{"compound": "BGaNP", "space_group": "P3m1, no. 156", "method": "PBE0@PBE", "calculated direct gap Eg,dir [eV]": 2.021}
{"compound": "příbramite (CuSbSe2)", "space_group": "Pnma", "method": "r2SCAN+rVV10 and r2SCAN", "dimensionless Fröhlich coupling strength for electrons": 0.603, "conduction-band polaron binding energy [meV]": 9.0, "electron polaron effective mass [m0]": 0.53, "αh": 1.04, "E_bind of the hole polaron [meV]": 16, "hole-polaron mass m_pol [m0]": 1.5}
{"compound": "FeO24P6Ti4", "space_group": "P-1, no. 2", "method": "r2SCAN+U", "convex hull distance ΔE_hull [meV/atom]": 0.0, "mass density [g/cm^3]": 3.08}
{"compound": "Br6Na2Sn", "space_group": "P-31m, no. 162", "system": "recoil-free γ-ray resonance absorption by tin-119", "method": "r2SCAN+rVV10", "Sn Mössbauer isomer shift with respect to CaSnO3 or SnO2 [mm/s]": 1.04, "QS(Sn) [mm/s]": 0.00, "electric field gradient (EFG) Vzz at tin nuclei [×10²¹ V/m²]": -0.006, "ηQ(Sn)": 0.00}
{"compound": "cadmium germanium nitride", "space_group": "Pna2_1, no. 33", "system": "600 K", "method": "r2SCAN", "frequency at which the normalised accumulated lattice thermal conductivity for 100 nm crystallites reaches 50% [cm⁻¹]": 67, "frequency at which the normalised accumulated lattice thermal conductivity for 100 nm crystallites reaches 90% [cm⁻¹]": 222}
{"compound": "Ca4Pd3Au", "space_group": "P4/mmm", "method": "r2SCAN", "ħω_p (intraband, unscreened) [eV]": 4.63, "lowest plasmon excitation energy [eV]": 10.08, "plasmonic quality factor −ε1/ε2 at 633 nm": 1.4, "αs (opaque sample) [%]": 31, "visible light transmission (VLT) through a 10 nm film [%]": 46, "hyperbolic bandwidth [eV]": 0.00}
{"compound": "Al3Au4Sc2", "space_group": "Cmce, no. 64", "method": "r2SCAN", "ΔHf [eV atom⁻¹]": -0.7}
{"compound": "C8H13N3O5", "space_group": "P21", "method": "r2SCAN+rVV10", "hole mass along the b-axis [m0]": 6.6, "hole effective mass at 5 degrees from the direction perpendicular to the bc plane [m0]": 31}
{"compound": "CdHgZn5Te7", "space_group": "R3m", "method": "CAM-B3LYP", "calculated direct gap Eg,dir [eV]": 3.597}
{"compound": "AgF7Y2", "space_group": "R-3m, no. 166", "method": "r2SCAN", "Y–F nearest-neighbor distance [Å]": 2.15, "Ag–F nearest-neighbor distance [Å]": 2.53}
{"compound": "BiBr2ClSSe3W2", "space_group": "C2, no. 5", "method": "HSEsol", "calculated direct band gap [eV]": 1.97, "mass density [g/cm^3]": 6.60, "energy relative to competing phases [meV/atom]": 30}
{"compound": "Al8Au5Si2Y2", "space_group": "Cmmm, no. 65", "method": "r2SCAN", "ΔHf [eV atom⁻¹]": -0.6}
{"compound": "amorphous Ge31Sb11S58", "method": "r2SCAN+rVV10", "remark": "a learned potential made the glass", "ρ [g/cm^3]": 3.48}
{"compound": "Br6CsNaSn", "space_group": "P312, no. 149", "method": "HSE06", "calculated bandgap [eV]": 3.2}
{"compound": "GeSi10Sn", "space_group": "P3m1, no. 156", "system": "aluminum-on-silicon substitution (site 9 of 10), substitution level 1/40", "method": "r2SCAN", "lattice parameter a [Å]": 3.922, "cell length c [Å]": 19.37, "average distance from the impurity site to the 4 nearest atoms [Å]": 2.427, "relative change in volume per atom [%]": 0.335}
{"compound": "Cu3FeO12Ta3", "space_group": "R-3, no. 148", "method": "r2SCAN+U", "average volume per atom [Å³ per atom]": 11}
{"compound": "C14 YOs2", "space_group": "P63/mmc", "method": "r2SCAN+D3", "lattice parameter a [Å]": 5.254, "cell length c [Å]": 8.878, "experiment": "a = 5.307, c = 8.79 Å (hexagonal Laves C14, MgZn2-type, 300 K, powder XRD)"}
{"compound": "K4Pu3S8Sc", "space_group": "R-3m, no. 166", "method": "r2SCAN+rVV10", "site-resolved magnetic moment (Sc) [μB]": 0.04, "site-resolved magnetic moment (Pu) [μB]": 4.72}
{"compound": "amorphous Al0.9Mg0.1O0.58N0.58", "method": "r2SCAN+rVV10", "remark": "a learned potential made the glass", "ρ [g/cm^3]": 3.02}
{"compound": "Cs5BiO", "space_group": "Immm", "method": "r2SCAN shifted to the HSE06 gap+SOC", "calculated onset energy in excess of the band gap Eg [eV]": 0.21, "lowest photon energy with direct absorption coefficient α_dir ≥ 10 μm⁻¹ [eV]": 1.64, "direct-transition absorption coefficient α(589 nm) [per μm]": 18, "ideal solar cell efficiency for a 0.5 μm thick absorber with direct absorption only [%]": 9.9}
{"compound": "manganese silicon nitride", "space_group": "P4_12_12, no. 92", "method": "r2SCAN", "remark": "without scattering by spins", "r2SCAN phonon thermal conductivity in the a direction at 300 K from Boltzmann transport theory [W m-1 K-1]": 16.33, "BTE-calculated b-direction phonon thermal conductivity κph at 300 K in r2SCAN [W m-1 K-1]": 16.33, "c-axis lattice thermal conductivity at 300 K from the Boltzmann transport equation with r2SCAN [W m-1 K-1]": 20.24, "mean κ_lat at 300 K with no phonon–isotope scattering (r2SCAN phonon BTE) [W m-1 K-1]": 17.66, "lattice thermal conductivity along the most conductive direction at 300 K (BTE, r2SCAN) [W m-1 K-1]": 20.24}
{"compound": "VSi", "space_group": "Pnma", "system": "on the lattice of TiSi", "method": "r2SCAN", "lowest zone-centre optic mode frequency (negative when imaginary) [cm⁻¹]": 133.0}
{"compound": "Al4As3N", "space_group": "Amm2, no. 38", "method": "PBEsol", "lowest zone-centre optic mode frequency (negative when imaginary) [cm⁻¹]": 61.33}
{"compound": "Ba4Zr3S10", "space_group": "I4/mmm", "method": "r2SCAN and r2SCAN+rVV10", "electronic contribution to the dielectric constant": 7.40, "vibrational part of the static dielectric constant": 54.8, "refractive index n": 2.72, "birefringence Δn": 0.105, "reflectivity below the band gap": 0.214, "electronic polarizability [Å³ per formula unit]": 72.4}